Measured properties

| formula | unit cell volume [Å³], measured |
|---|---|
| Zn4B6O13 (I-43m, Z = 2, diffraction) | 416 |
| RbH3C4O4Cl4 (P-1, 32 atoms per cell, 295 K, diffraction) | 526 |
| CuH4C4N2Cl2 (C2/m, 26 atoms per cell, 295 K, diffraction) | 306 |
| SiO2 (C2/m, Z = 24, diffraction) | 1490 |
| EuPt4Ge12 (filled skutterudite, Im-3, Z = 2) | 644 |
| MgAl2O4 (spinel, Fd-3m, 56 atoms per cell) | 531 |
| Cs2SiF6 (Fm-3m, 36 atoms per cell, diffraction) | 703 |
| EuVO4 (ZrSiO4 type, I41/amd, 24 atoms per cell) | 327 |
| InTe (NaCl type, Fm-3m, 8 atoms per cell, metastable, retained from high pressure, X-ray powder diffraction) | 233 |
| CoU2O6 (hexagonal, P321, 27 atoms per cell) | 358 |
| HoRh6Ge4 (P-6m2, 11 atoms per cell, X-ray diffraction) | 167 |
| H4C5NClO2 (P21/c, Z = 4, 298 K, diffraction) | 601 |
| CeNi9In2 (YNi9In2 type, P4/mbm, Z = 2) | 330 |
| BaEu6Si3B6H2O26 (P6mm, Z = 1, 293 K, diffraction) | 478 |
| C4H7NS2I2 (Cc, 64 atoms per cell, 293 K, diffraction) | 997 |
| Tl2Ba2Ca2Cu3O10 (I4/mmm, Z = 2) | 528 |
| DySe (NaCl type, Fm-3m, 8 atoms per cell, 298 K) | 184 |
| FeAl2O4 (Fd-3m, Z = 8) | 545 |
| C7H4S (P21/c, 48 atoms per cell, 123 K, diffraction) | 529 |
| Ru2MnSb (L2_1, Fm-3m, 16 atoms per cell) | 238 |
| Ti2AlC (MAX phase, P63/mmc, 8 atoms per cell) | 109 |
| K2Cu3As4O12 (C2/m, 42 atoms per cell, diffraction) | 587 |
| UO3 (γ, tetragonal, I41/amd, Z = 16, 373 K, neutron powder diffraction) | 951 |
| PrHSO5 (P21/c, Z = 4, 90 K, diffraction) | 370 |